Computed values

| Crystal | Space group | System | expt. | Method | Remark | Mean coefficient of linear thermal expansion at T = 300 K [10⁻⁶/K] | Thermodynamic Grüneisen parameter γ_th at 300 K | C_p at 300 K [J/(mol K)] | Entropy at 298.15 K [J/(mol K)] |
|---|---|---|---|---|---|---|---|---|---|
| Nb3Bi | Pm-3n | - | - | DFT (PBEsol) | - | 7.679 | 1.884 | 97.48 | 136.32 |
| Sr | Fm-3m | - | linear thermal expansion coefficient = 22.45 10⁻⁶/K (fcc, 283 K), Grüneisen parameter = 1.1 (298 K, approximate), heat capacity = 26.3 J/(mol K) (298 K), standard entropy = 54.4 J/(mol K) (298 K) | DFT (r2SCAN) | - | 21.01 | 1.020 | 25.17 | 53.69 |
| Li₉BiSb₂ | Immm | - | - | PET-OMAD-S (machine-learned potential) | - | 37.40 | 1.664 | 280.1 | 345.5 |
| Ti2Pt2SiGe | P-4m2 | - | - | DFT (r2SCAN) | - | 6.587 | 1.577 | 137.04 | 168.36 |
| body-centered cubic vanadium (V) | - | initial symmetry R-3m | linear thermal expansion coefficient = 8 10⁻⁶/K (bcc, 295 K), Grüneisen parameter = 1.29, heat capacity = 25.5 J/(mol K) (273 to 373 K, mean over range), standard entropy = 28 J/(mol K) (bcc, 298 K) | DFT (PBEsol) | - | 8.061 | 1.536 | 24.59 | 29.98 |
| CoSnSi | F-43m | - | - | PET-OMAD-S (machine-learned potential) | - | 10.34 | 1.777 | 69.72 | 87.63 |
| Ru₃Ti₂Al | P-3m1 | - | - | DFT (PBEsol) | - | 6.867 | 1.737 | 138.30 | 154.74 |
| PdAl | R-3m | - | - | DFT (PBEsol) | - | 13.31 | 2.490 | 48.04 | 65.90 |
| Ru₄Al₃Ge | Im-3m | - | - | DFT (r2SCAN) | - | 8.177 | 1.994 | 184.96 | 208.16 |
| ordered Na₀.₂₅Li₀.₇₅H | Pm-3m | - | - | DFT (LDA) | doubtful | 33.63 | 1.302 | 31.80 | 25.02 |
| MgBe₃O₄ | Cm | - | - | PET-OMAD-S (machine-learned potential) | - | 6.170 | 1.048 | 121.28 | 80.88 |
| ordered Mg₂Sn₀.₇₅Ge₀.₂₅ | Pm-3m | - | - | DFT (PBEsol) | - | 16.11 | 1.408 | 71.82 | 100.08 |
| Ti₂NbAl₉ | P-3m1 | - | - | DFT (PBEsol) | - | 11.50 | 1.687 | 274.3 | 283.3 |
| zinc-blende indium phosphide (InP) | F-43m | - | linear thermal expansion coefficient = 4.5 10⁻⁶/K (cubic), Grüneisen parameter = 0.6 (high-temperature value, thermal expansion), heat capacity = 45.2 J/(mol K) (zincblende, 300 K), standard entropy = 59.8 J/(mol K) (298 K) | DFT (PBEsol) | - | 4.392 | 0.594 | 45.32 | 64.68 |
| iron (Fe) | Fm-3m | at 7.5 GPa | Fe (Im-3m) at ambient pressure: Grüneisen parameter = 1.6 (derived from expansion, compressibility and heat capacity); Fe (bcc, Im-3m) at ambient pressure: linear thermal expansion coefficient = 12 10⁻⁶/K (298 K), heat capacity = 24.6 J/(mol K); Fe (α, Im-3m) at ambient pressure: standard entropy = 27.28 J/(mol K) (298 K) | DFT (r2SCAN) | doubtful | 8.119 | 2.103 | 24.02 | 25.58 |
| rock-salt sodium bromide (NaBr) | - | - | linear thermal expansion coefficient = 42.3 10⁻⁶/K (300 K), Grüneisen parameter = 1.55 (expansion), heat capacity = 52.3 J/(mol K) (B1, 298 K), standard entropy = 86.8 J/(mol K) (298 K) | DFT (LDA) | - | 34.06 | 1.649 | 50.78 | 82.36 |
| chalcopyrite CuTlSe₂ | - | - | standard entropy = 176.1 J/(mol K) (298 K, EMF) | DFT (PBEsol) | - | 7.279 | 0.773 | 96.72 | 171.48 |
| AlIn3N4 | P-43m | - | - | DFT (PBEsol) | - | 3.763 | 0.772 | 149.44 | 157.04 |
| chalcopyrite AgAlSe2 | I-42d | - | - | PET-OMAD-S (machine-learned potential) | - | 7.104 | 0.786 | 93.16 | 153.40 |
| Y₃GaO₆ | R3 | - | Y3GaO6 (Cmc21): linear thermal expansion coefficient = 10.7 10⁻⁶/K (polycrystal, 69.98% dense, 295 to 1273 K, dilatometry) | PET-OMAD-S (machine-learned potential) | - | 7.816 | 1.238 | 205.4 | 210.6 |
| Ni₃PdSi₈ | Pm-3m | - | - | DFT (PBEsol) | - | 10.08 | 1.724 | 268.0 | 281.3 |
| Sc₄RuIr₃ | Im-3m | - | - | DFT (r2SCAN) | - | 7.594 | 1.699 | 188.88 | 246.88 |
| rock-salt YS | Fm-3m | - | - | DFT (PBEsol) | - | 11.14 | 1.851 | 46.96 | 59.18 |
| TaNb3As4 | C2 | - | - | PET-OMAD-S (machine-learned potential) | - | 7.237 | 1.544 | 186.48 | 234.80 |
| MgSiAsP | I2₁2₁2₁ | - | - | DFT (PBEsol) | - | 2.236 | 0.277 | 86.36 | 105.44 |
| half-Heusler MgPtSb | F-43m | - | - | DFT (PBEsol) | - | 11.43 | 1.824 | 73.14 | 108.84 |
| OsRuSe₄ | P2₁/c | - | - | DFT (r2SCAN) | - | 7.022 | 1.581 | 139.26 | 166.20 |
| zinc-blende MgSe | F-43m | - | MgSe (phase not stated): standard entropy = 62.8 J/(mol K) (298 K); MgSe (rock salt, Fm-3m): heat capacity = 47.98 J/(mol K) (298 K) | PET-OMAD-S (machine-learned potential) | - | 5.809 | 0.527 | 46.32 | 69.38 |
| SrMg₃Ge₂ | Pn-3m | - | - | DFT (r2SCAN) | - | 19.94 | 1.709 | 147.36 | 223.08 |
| PdSn2 | Fm-3m | - | - | PET-OMAD-S (machine-learned potential) | - | 13.83 | 1.999 | 74.82 | 131.43 |
| rock-salt TiN | Fm-3m | - | linear thermal expansion coefficient = 9.4 10⁻⁶/K (mean coefficient), heat capacity = 36.8 J/(mol K) (cubic), standard entropy = 7.24 cal/(mol K) (298 K, nonstoichiometric compound) | DFT (PBEsol) | - | 6.470 | 1.785 | 37.14 | 29.22 |
| MgBeSe2 | P-4m2 | - | - | DFT (LDA) | - | 6.624 | 0.741 | 86.72 | 108.88 |